DFT results

* monoclinic PtCu2 (C2/m): DFT (r2SCAN) atomic volume 12.9 Å3/atom
* CuGaSeS (I212121), N on S's site: DD-RSH-CAM (0/1-) acceptor level above the valence band 1.08 eV, (0/1-) acceptor level below the conduction band 1.22 eV
* monoclinic CoPt (C2/m): DFT (r2SCAN) ρ × λ (worst axis) 10.8 ×10⁻¹⁶ Ω m², spin polarisation of the current 50 %
* Pt on GaP(110): DFT (r2SCAN) interfacial energy -0.852 J/m²
* hexagonal Nb3AsS3 (P63/m): DFT (r2SCAN) B_0 93 GPa
* karrooite (MgTi2O5) (Cmcm): PBE0 atomic volume 11.3 Å3/atom [experiment: volume = 11.37 Å³/atom (diffraction)]
* rhombohedral Zr2CoZn3 (R-3m): DFT (r2SCAN) imaginary part of the dielectric constant due to interband transitions at 3 eV 13, imaginary part of the dielectric constant due to interband transitions at 5 eV 6.5
* Mg2Si (Fm-3m), Ca substituting for Mg, 1 in 16: optB88-vdW (remark: doubtful: it includes the strain energy of another functional's geometry) energy of substitution -0.43 eV
* trigonal CrSBr (P-3m1): r2SCAN+rVV10 atomic volume 21.2 Å3/atom
* monoclinic BaBiO3 (C2/m), +2% (001) biaxial strain, out-of-plane dimension fixed: DFT-PBEsol (remark: doubtful: the gap is so narrow that the bands may be crossed or inverted) calculated lowest direct bandgap 0.898 eV
* hexagonal Hf6NiAs2 (P-62m): DFT (r2SCAN) electron occupation of the 4p subshell per arsenic atom 3.7, centre of gravity of the occupied As 4p states with respect to the Fermi energy -4.18 eV
* monoclinic Mg8RhCu2 (C2/m): DFT (r2SCAN) dip position in the reflection spectrum 630 nm, reflectivity at the dip 67 %